Computed values

When the sodium lithium yttrium sulfide Na2LiY3S6 (space group C2/m) is calculated with rev-vdW-DF2 (remark: doubtful: it includes the strain energy of another functional's geometry), the enthalpy of formation is -2.04 eV atom⁻¹. We ran r²SCAN on the (101) surface plane of radium palladium phosphide RaPd2P2 (space group P4/nmm) and found that its surface energy σ is 0.54 J m⁻². When γ-phosphorus(V) nitride (ε_biax = -2.4% in the (001) plane) is calculated with GGA-PBEsol, the static ε_r is 10.1. When P3N5 (amorphous) is measured, the static permittivity is 4.4 (film, 298 K, plasma-deposited, independent of frequency). We ran r²SCAN on the lutetium silver selenide LuAgSe2 (space group R3m) and found that its density is 6.93 g/cc, its energy relative to competing phases is 32 meV/atom and its cohesive energy per atom is 4.38 eV atom⁻¹. As measured, LuAgSe2 (orthorhombic, AgErSe2 type, P212121) has a density of 7.64 g/cm³ (X-ray density). We ran G0W0@r²SCAN on RaZrSe3 (space group Pm-3m) and found that its minimum direct G0W0 band gap (r2SCAN starting point) is 1.42 eV and its r2SCAN-based G0W0 direct–fundamental gap difference is 0.40 eV. We ran r²SCAN+rVV10 on Ti3C2O2 (space group R-3m) and found that its spin polarization of the current (negative for minority spin) is 0.0 %, its v_F (rms) is 3.98 10⁵ m/s, its minimum plasma frequency over all directions is 0.57 eV, its product of bulk resistivity and electron mean free path is 50.0 10⁻¹⁶ Ω m², its resistivity times electron mean free path along the axis where the product is smallest is 35.2 10⁻¹⁶ Ω m² and its resistivity times electron mean free path along the axis where the product is largest is 312.1 10⁻¹⁶ Ω m². We ran r²SCAN+rVV10 on the rubidium tin fluoride RbSnF3 (space group Pnma) and found that its average volume per atom is 19.8 Å³/atom. As measured, RbSnF3 (P21/c) has a volume of 20.64 Å³/atom (296 K, diffraction). We ran GGA-PBE on a substitutional tin impurity at the indium site (Sn_In) (site 1 of 4) in indium gallium aluminum nitride In4GaAlN6 (space group P3m1) (25% Sn-doped) and found that its computed gap between the highest occupied and lowest unoccupied levels is 0.000 eV.